Calculated properties

| crystal | space group | system | measured | method | remark | maximum zone-center phonon frequency (no LO-TO splitting) [1/cm] |
|---|---|---|---|---|---|---|
| Al10B12Ba8O41 | P-1 | - | - | DFT (r2SCAN) | without LO-TO splitting | 1406 |
| In2SSn | I-42d | +0.75% uniaxial strain along [110] | - | DFT (r2SCAN) | without LO-TO splitting | 223 |
| Ag4SrZn | P-6m2 | - | - | SevenNet-0 (machine-learned potential) | without LO-TO splitting | 166 |
| Al4AuRhY2 | Amm2 | - | - | DFT-PBEsol | without LO-TO splitting | 366 |
| BiPSi | P3m1 | - | - | r²SCAN+rVV10 | has imaginary modes; without LO-TO splitting | 488 |
| O12Sc6Se | R-3 | - | - | DFT (r2SCAN) | without LO-TO splitting | 722 |
| Ga4InN5 | Imm2 | - | - | DFT (r2SCAN) | without LO-TO splitting | 690 |
| F7Rb3Ti | P4/mbm | - | - | DFT (r2SCAN) | without LO-TO splitting | 625 |
| Ga2LiSc | R-3m | - | - | PET-MAD-S 1.6 (machine-learned potential) | without LO-TO splitting | 488 |
| Y2CuAl | P4/mmm | - | - | DFT-PBEsol | without LO-TO splitting | 249 |
| 1T-tantalum disulfide | P-3m1 | - | TaS2 (2H, P63/mmc): highest zone-centre phonon = 400 cm⁻¹ (Raman spectroscopy) | r²SCAN+rVV10 | has imaginary modes; without LO-TO splitting | 380 |
| NpOCl4 | I4/m | - | - | r²SCAN+rVV10 | without LO-TO splitting | 421 |
| Zr2N2Te | P63/mmc | +2% biaxial strain in the (0001) plane | - | DFT (r2SCAN) | without LO-TO splitting | 632 |
| Cu7Mn | Fm-3m | - | - | DFT (r2SCAN) | without LO-TO splitting | 275 |
| Cl6CsMnSc | P312 | - | - | DFT (r2SCAN) | without LO-TO splitting | 319 |
| HfNTa2 | Cmc21 | - | - | MACE-MPA-0 (machine-learned potential) | doubtful: it relaxed to a cell whose proportions differ from the given one's by over 8%; without LO-TO splitting | 538 |